DFT results

According to DFT-r2SCAN, orthorhombic Y3Pd3Al in Cmcm, No. 63 has a reflectivity at 450 nm of 40 %, a reflectivity at 550 nm of 59 %, a reflectivity at 633 nm of 64 % and a reflectivity at 650 nm of 65 %.

At the DFT-r2SCAN level, triclinic Bi12Ta3ReO28 in P1, No. 1 shows a max. atomic moment of 0.79 Bohr magnetons, a Js of 0.00 T and an energy change from FM to the most stable non-FM ordering of -4 meV per magnetic atom.

According to r2SCAN+rVV10, monoclinic In4SnSe7 in Pc, No. 7 has a Se 4p PDOS per atom integrated over occupied states of 4.5 and a Se 4p-band center vs. VBM (occupied states) of -2.08 eV.

According to DFT-r2SCAN, SrNiAs in I41md has a strontium electric field gradient (Vzz) of -1.32 ×10²¹ V/m², an EFG asymmetry (Sr) of 0.18, a Sr quadrupolar coupling constant CQ (absolute value) of 9.72 MHz, a highest NQR transition frequency for Sr of 1.62 MHz, a nickel electric field gradient (Vzz) of 2.32 ×10²¹ V/m² and an EFG asymmetry (Ni) of 0.16.

According to DFT-r2SCAN, Ba3Ag4Au2 in C2/m has an ε′(633 nm) of -6.1 and an imaginary part of the dielectric function at 633 nm of 13.

According to r2SCAN+rVV10 shifted to the HSE06 gap, orthorhombic Ba2ZnP2 in Cmc21, No. 36 has a calculated E_onset − Eg of 0.79 eV, an optical absorption edge at 10 μm⁻¹ (direct transitions only) of 1.85 eV, an α_direct at λ = 589 nm of 13 per μm and an ideal solar cell efficiency η (thickness L = 0.5 μm, direct absorption) of 11.4 %.

According to r2SCAN+rVV10, rhombohedral TlIrO3 in R-3, No. 148 has a C15 of 4.1 GPa.

According to DFT-r2SCAN, tetragonal In2TeS4 in I4/m, No. 87 has a one-third of the trace of the high-frequency dielectric tensor of 6.943 and a mean long-wavelength refractive index of 2.635.

At the DFT-r2SCAN level, TaMo6 in R-3 shows a Ta 5d contribution to N(EF) in states per eV per Ta atom of 0.29 and a Mo 4d contribution to N(EF) in states per eV per Mo atom of 0.44.

According to HSE06+SOC, electrons in RhSbP in P21/c has a Seebeck coefficient at 600 K and a carrier concentration of 1e+18 cm⁻³ of -651 μV/K, a Seebeck coefficient at 600 K and a carrier concentration of 1e+19 cm⁻³ of -480 μV/K, a Seebeck coefficient at 600 K and a carrier concentration of 1e+20 cm⁻³ of -291 μV/K and a Seebeck coefficient at 600 K and a carrier concentration of 1e+21 cm⁻³ of -139 μV/K.

At the r2SCAN with HSE06 band edges level, Ga substituting for Ti (GaTi) in monoclinic Ti(SeO3)2 in P21/c, No. 14 (in the growth limit that most favours this defect) shows a formation energy (charge +1, Fermi level at VBM) of 1.29 eV, a formation energy (charge 0, Fermi level at VBM) of 1.37 eV and a formation energy (charge -1, Fermi level at VBM) of 2.27 eV.

At the PET-OMat-S (machine-learned potential) level, trigonal V2CoNi2Si4 in P3m1, No. 156 (remark: without LO-TO splitting) shows a highest Γ-point phonon frequency of 353 cm⁻¹.

At the r2SCAN+U shifted to the HSE06 gap level, tetragonal MnCrTiO6 in P42nm, No. 102 shows a RI (long-wavelength limit) of 2.79, an electronic contribution to the dielectric constant of 7.77, a n at 589 nm of 3.26, an optical birefringence (λ → ∞) of 0.050, a double refraction for 589 nm light of 0.701 and an optical absorption edge at 1 μm⁻¹ (direct transitions only) of 1.81 eV.

At the DFT-r2SCAN level, orthorhombic barium pentafluoroaluminate in P212121, No. 19 shows a volume per atom of 13.4 A^3/atom. When it is measured, the volume is 13.55 Å³/atom (diffraction).

According to DFT-r2SCAN, monoclinic KTlF2 in P21/m, No. 11 has a calculated lowest direct bandgap including spin-orbit interaction of 3.29 eV.

According to DFT-HSE06, C6H4F3N in P212121 has a calculated band gap Eg of 4.68 eV.

At the LDA (VWN) level, orthorhombic HfZr2CN2 in Immm, No. 71 shows a DOS near EF (about ±0.2 eV) of 0.274 states/eV per atom.

According to r2SCAN+rVV10, orthorhombic ordered Mg0.5Hg0.5Se in Pmn21, No. 31 has a heat capacity per unit mass at constant volume and 298 K of 0.246 kJ/(kg K).

At the r2SCAN+rVV10 with HSE06 band edges level, the Sn(100)/single-layer HfS2 contact (remark: this method failed a lab check: a barrier's change between two contacts, against spectra) shows a barrier height ΦBn of 0.281 eV and a barrier height ΦBp of 1.77 eV.

According to r2SCAN with HSE06 band edges, Zr substituting for Tb (ZrTb) in trigonal Rb2TbYO4 in P-3m1, No. 164 (in the growth limit that most favours this defect) (remark: further charges may be stable) has a defect formation energy with EF halfway between the VBM and CBM of -0.65 eV.

At the PBE0-1/3 level, Rb2CaMgF6 in Fm-3m shows a calculated band gap Eg of 10.95 eV.

According to DFT-r2SCAN, tetragonal LaZnGa6 in P4/mmm, No. 123 has a Drude plasma frequency in the a direction of 7.1 eV and a c-axis plasma frequency of 3.2 eV.

At the r2SCAN+rVV10 level, CdF4 in C2/m shows an avg. Bader vol. (Cd) of 14.7 Å³ and an avg. Bader vol. (F) of 12.7 Å³.

At the DFT-r2SCAN level, Sc3RhInAl2Ge2 in Amm2 shows an imaginary dielectric function ε2 (interband only) at 0.5 eV of 18, an imaginary dielectric function ε2 (interband only) at 0.75 eV of 10, an imaginary dielectric function ε2 (interband only) at 1 eV of 19, an imaginary dielectric function ε2 (interband only) at 1.25 eV of 21, an imaginary dielectric function ε2 (interband only) at 1.5 eV of 21 and an imaginary dielectric function ε2 (interband only) at 2 eV of 19.

According to DFT-r2SCAN, monoclinic Ta2CrMn8Al in Cm, No. 8 has a Ta 5d contribution to N(EF) in states per eV per Ta atom of 0.62, a Cr 3d contribution to N(EF) in states per eV per Cr atom of 0.67, a Mn 3d contribution to N(EF) in states per eV per Mn atom of 0.51 and an Al 3p contribution to N(EF) in states per eV per Al atom of 0.17.

According to r2SCAN+rVV10, amorphous 72HfO2·28TiO2 (remark: a learned potential made the glass; this method failed its lab check; its conductivities tend to be low) has an Allen–Feldman thermal conductivity κAF at T = 600 K of 1.06 W/m-K.

At the DFT-HSE06 level, monoclinic tantalum diselenide in C2/m, No. 12 shows a calculated band gap Eg of 0.57 eV. Measurements on TaSe2 (2H, P63/mmc) find a band gap of 0 eV (a metal, no gap).

At the DFT-r2SCAN level, Nb4AlC2Sb in P-6m2 shows a C11 of 302 GPa, a C12 of 91.4 GPa, a C13 of 133 GPa, a C33 of 300 GPa and a C44 of 127 GPa.

At the DFT-r2SCAN level, triclinic KCu4(PO4)3 in P-1, No. 2 shows an effective hole mass along a direction tilted 21° from the normal to the a–b plane of 16 m_0, a hole band mass in a direction inclined at 22° to [100] of 25 m_0 and a hole mass mh at 15 degrees from [1−11] of 37 m_0.

According to DFT-r2SCAN, tetragonal TiAu4 in I4/m, No. 87 (for T = 300 K) (remark: metallic, and in good metals electrons carry most of the heat; the lattice part leaves out scattering by electrons, so may be too high) has a phononic part of the thermal conductivity for heat flow along the crystallographic a axis of 2.4 W/m-K, a b-axis lattice thermal conductivity of 2.4 W/m-K and a lattice thermal conductivity along [001] of 2.6 W/m-K.

According to optB88-vdW, trigonal NaCu2LaAs2 in P-3m1, No. 164 has a DOS near EF (about ±0.2 eV) of 0.102 states/eV per atom.

At the r2SCAN+rVV10 level, the tetragonal ZrO2(100)/Ba3W2O9(01-12) interface shows a work of separation (WoS) of 1.02 J/m2, a shortest nearest-neighbour distance across the interface of 2.12 Å and an interfacial dipole shift of -0.129 eV.